crystal & symmetry & case & functional & remark & result & experiment \\
\hline
Li2OsBr6 & P-31m & - & r²SCAN+rVV10 shifted to the HSE06 gap & - & calculated onset above band gap 0.01 eV; direct absorption at 589 nm 4.2 per μm; efficiency of an ideal solar cell 0.5 μm thick by direct absorption 29.6 % & - \\
face-centered cubic Al(111)/monoclinic Te$_{2}$O$_{5}$(001) Schottky contact & - & - & r²SCAN+rVV10 with HSE06 band edges & this method failed a lab check: a barrier's change between two metals on one substrate & electron barrier 1.06 eV; hole barrier 2.28 eV & - \\
α-aluminum(III) oxide & R$\bar{3}$c & Ge-Ge pair (GeAl–GeAl) & HSE06 hybrid DFT & - & net spin moment (charge +2) 0 μB; net spin moment (charge 0) 0 μB; net spin moment (charge -2) 0 μB & - \\
orthorhombic MnAgZn$_{3}$ & Cmcm & - & r2SCAN meta-GGA & - & bulk modulus 100 GPa & - \\
Ti4Pt3Cu4 & Immm & - & r2SCAN meta-GGA & - & calculated band gap with spin-orbit coupling 0.00 eV & - \\
monoclinic PdRhO$_{4}$(101) surface & P2/m & - & r2SCAN meta-GGA & - & surface energy 1.31 J/m² & - \\
tetragonal Ti$_{3}$Co$_{2}$Zn & P4/mmm & - & r2SCAN meta-GGA & - & log moment slope with log volume 1.47; hydrostatic bulk modulus 145 GPa & - \\
orthorhombic BaAgP & Cmcm & - & r²SCAN+rVV10 & - & mean Bader charge (Ba) 1.34 e; mean Bader charge (Ag) -0.13 e; mean Bader charge (P) -1.20 e & - \\
SrVF7 & P21/m & - & r2SCAN meta-GGA & - & hole Frohlich coupling 11.3; mean longitudinal polar phonon 40 meV & - \\
Bi2Ge2S5 & P-3m1 & S vacancy, site 1a at 0 0 0 & HSE06 hybrid DFT & further charges may be stable; By its imaginary polar vibration the perfect crystal would distort at 0 K, and these numbers are for the undistorted form & transition level above valence band (+2/+1) 0.98 eV; transition level below conduction band (+2/+1) 0.00 eV; transition level above valence band (+1/0) 0.98 eV; transition level below conduction band (+1/0) 0.00 eV & - \\
trigonal Hf$_{2}$ZrCN$_{2}$ & P3m1 & +1.5% [11$\bar{2}$0] uniaxial strain & HSE12s & - & calculated band gap 0.00 eV & - \\
trigonal Cs$_{3}$Ca$_{2}$SnCl$_{9}$ & P$\bar{3}$m1 & - & r²SCAN+rVV10 & - & energy above hull 20 meV/atom; cohesive energy 3.82 eV/atom; density 3.17 g/cm³; formation energy with spin-orbit coupling -2.347 eV/atom & - \\
monoclinic Ba$_{4}$CaCu$_{2}$Cr$_{4}$F$_{28}$ & C2 & - & r²SCAN+U & - & magnetisation 0.17 T & - \\
rhombohedral Ti$_{2}$Nb$_{2}$CrN$_{5}$ & R$\bar{3}$m & R$\bar{3}$m site ordering, fraction of unlike pairs = 43% & DFT (PBEsol) & - & volume 9.6 Å³ per atom & - \\
orthorhombic V$_{12}$RhGe$_{3}$ & Pmmm & - & r2SCAN meta-GGA & - & resistivity times mean free path along worst axis 20.0 ×10⁻¹⁶ Ω m² & - \\
orthorhombic Sc$_{2}$Zn$_{3}$Ga$_{3}$ & Pmmm & - & r2SCAN meta-GGA & - & electrons per atom (filled shells, Ga 4p) 2.6; band centre from the Fermi level (filled shells, Ga 4p) -3.03 eV & - \\
tetragonal Ti$_{5}$WZn$_{2}$ & I4/mmm & - & r2SCAN meta-GGA & - & states at Fermi level with spin-orbit coupling 0.94 per eV per atom; cohesive energy with spin-orbit coupling 4.33 eV/atom & - \\
monoclinic Tl$_{3}$U$_{2}$VS$_{6}$ & C2/m & - & r2SCAN meta-GGA & - & net moment 0.67 μB per atom & - \\
olivine-type Ca$_{2}$SiSe$_{4}$ & - & - & r²SCAN+rVV10 & - & electron mass (along b) 0.60 m_e; electron mass (along c) 0.74 m_e; electron mass (along a) 4.2 m_e & - \\
orthorhombic MgZn$_{3}$STe$_{3}$ & Amm2 & +2% uniaxial deformation along [100], cell otherwise fixed & DFT (PBEsol) & - & mean electron mass 0.10 electron masses & - \\
Cs2MnSnTe4 & Fddd & (010) surface, ending in 2 Te over Cs2MnSn, from the bulk band edges & HSE06 hybrid DFT & - & surface electron affinity 3.76 eV & - \\
tetragonal CaZrIr & P4/nmm & - & r2SCAN meta-GGA & - & interband ε2 (3 eV) 8.0; interband ε2 (5 eV) 10 & - \\
Ti2MnCo5B2 & P4/mbm & - & r2SCAN meta-GGA & - & electrons per atom (filled shells, Ti 3d) 2.8; band centre from the Fermi level (filled shells, Ti 3d) -2.62 eV; electrons per atom (filled shells, Mn 3d) 5.7; band centre from the Fermi level (filled shells, Mn 3d) -2.56 eV; electrons per atom (filled shells, Co 3d) 7.8; band centre from the Fermi level (filled shells, Co 3d) -2.44 eV & - \\
monoclinic ZnGa$_{2}$SeS$_{3}$ & Cm & - & HSE06 hybrid DFT & - & volume 21.9 Å³ per atom & - \\
triclinic CrPSe$_{4}$ & P$\bar{1}$ & - & r²SCAN+rVV10 & - & bulk over shear modulus 1.68; longitudinal sound speed 2.81 km/s; transverse sound speed 1.62 km/s; mean sound speed 1.80 km/s; Debye temperature 183 K; minimum lattice thermal conductivity 0.39 W/(m K) & - \\
CuInSe2 & I-42m & - & r²SCAN+rVV10 shifted to the HSE06 gap & - & refractive index at 589 nm (across c) 2.84; refractive index at 589 nm (along c) 3.00 & CuInSe2 (I-42d): refractive index 2.95 (at 1378 nm, along c, spectroscopic ellipsometry); CuInSe2 (chalcopyrite, I-42d): refractive index 2.937 (single crystal, at 1378 nm, in the basal plane, 300 K, spectroscopic ellipsometry) \\
rhombohedral SrZrP$_{2}$ & R$\bar{3}$m & temperature: 300, grain: 20, mass of: Zr, mass: 178.5 & Boltzmann equation in r²SCAN, with Zr's mass set to 178.5 & - & mean width of the phonons, as a share of their frequency, at 300 K by the Boltzmann equation in r2SCAN, with one element's mass changed 1.10 %; share of the lattice thermal conductivity that is tunnelling between modes at 300 K by the Boltzmann equation in r2SCAN, with one element's mass changed 1.00 %; share of the heat-carrying phonons' scattering that is by four-phonon collisions at 300 K by the Boltzmann equation in r2SCAN, with one element's mass changed 7.0 %; free path beyond which half of the heat is carried at 300 K by the Boltzmann equation in r2SCAN, with one element's mass changed 22.7 nm & - \\
MgHg2S3 & Cm & Imm2 order & LAK & doubtful: it includes the strain energy of another functional's geometry & energy relative to the Cc order 0.235 meV/atom & - \\
tetragonal Sr$_{3}$Ta$_{2}$O$_{7}$ & I4/mmm & - & HSE06 hybrid DFT & - & calculated band gap 0.00 eV & - \\
rhombohedral Cs$_{4}$KCuSb$_{2}$ & R$\bar{3}$m & - & r²SCAN+rVV10 & - & distance to the next valence band 0.26 eV & - \\
trigonal SnS$_{2}$(0001)/orthorhombic RuSb$_{2}$(110) stack & - & - & r²SCAN+rVV10 & - & work of separation 0.35 J/m²; shortest distance across 2.92 Å; interface dipole 0.98 eV & - \\
tetragonal strontium titanium trioxide & - & migration of the Ga interstitial, +3 charge state & r2SCAN meta-GGA & - & migration barrier (in all three dimensions) 0.33 eV & - \\